Simulation summary

* TiV₂WSi₈ in P2, neutral Va_Si center (site 1 of 8), 36 atoms/cell: r2SCAN+SOC density of states within about 0.4 eV of the Fermi level 0.403 states/eV per atom
* NbFeCoZn in F4̄3m: r²SCAN shear modulus 84.0 GPa, Young's modulus 214 GPa, Poisson ratio 0.27, density 8.57 g/cm³, hydrostatic bulk modulus 157 GPa, universal anisotropy index 0.60
* Rh₄Sn₃Bi in Pm: r²SCAN (remark: metallic, and in good metals electrons carry most of the heat) bulk over shear modulus 2.65, longitudinal sound speed 4.25 km/s, transverse sound speed 2.13 km/s, mean sound speed 2.39 km/s, Debye temperature 266 K, minimum lattice thermal conductivity 0.66 W/(m K)
* WBe₁₂ in I4/mmm, (110) slab: r²SCAN (remark: on (110), nearest to Be) barrier to splitting gaseous H2 in r2SCAN 0.061 eV
* V₃Mn₅ in Cmmm: r²SCAN bulk modulus 93 GPa
* germanium(IV) sulfide (GeS₂) in P4₂/nmc: r2SCAN+rVV10 calculated band gap 1.51 eV [expt.: GeS2 (phase not stated): band gap 3.4 eV]
* Zr₂V₃Al in R3̄m, neutral Va_V center, 24 atoms/cell: HSEsol density of states within about 0.4 eV of the Fermi level 0.942 states/eV per atom
* NaCl-type gallium(III) nitride, +1% [001] uniaxial strain: PET-OMAD-S (machine-learned potential) volume 9.4 Å³ per atom [expt.: unstrained GaN (P63mc): volume 11.52 Å³/atom (diffraction)]
* Ti₅GaAl₂ in I4/mmm: r²SCAN shear modulus 65.7 GPa, Young's modulus 167 GPa, Poisson ratio 0.27, density 4.68 g/cm³, hydrostatic bulk modulus 121 GPa, universal anisotropy index 1.6
* KHgBr₃ in Pm3̄m: vdW-DF3-opt2 calculated band gap 0.00 eV
* YMgCu₂ in Amm2: r²SCAN nearest neighbours (Cu–Cu) 2.43 Å, nearest neighbours (Mg–Cu) 2.80 Å, nearest neighbours (Y–Cu) 2.87 Å
* Zr₅Ru₆Zn in Immm: r²SCAN plasma frequency 4.23 eV, rms Fermi velocity 5.62 ×10⁵ m/s, resistivity times mean free path 16.5 ×10⁻¹⁶ Ω m², lowest plasma frequency 3.89 eV, highest plasma frequency 4.71 eV, resistivity times mean free path along best axis 13.8 ×10⁻¹⁶ Ω m²
* HfAuSi in C2/m: r²SCAN field gradient Vzz (Hf) -10.2 ×10²¹ V/m², quadrupole coupling size (Hf) 835 MHz, highest NQR line (Hf) 178 MHz, field gradient Vzz (Si) 2.65 ×10²¹ V/m², field gradient's asymmetry (Si) 0.35
* amorphous tantalum titanium bismuth oxide (Ta₀.₅Ti₀.₃Bi₀.₂O₂.₁₅): r2SCAN+rVV10 (remark: a learned potential made the glass; this method failed its lab check; its conductivities tend to be low) Allen-Feldman thermal conductivity (600 K) 0.863 W/(m K)
* InAu₂AsS₄ in P1, P = 2 GPa: r²SCAN (remark: without LO-TO splitting) highest zone-center phonon frequency 371 cm⁻¹
* orthorhombic perovskite sodium magnesium hydride: HSE06+D3 volume 10.5 Å³ per atom [expt.: volume 11.39 Å³/atom (diffraction)]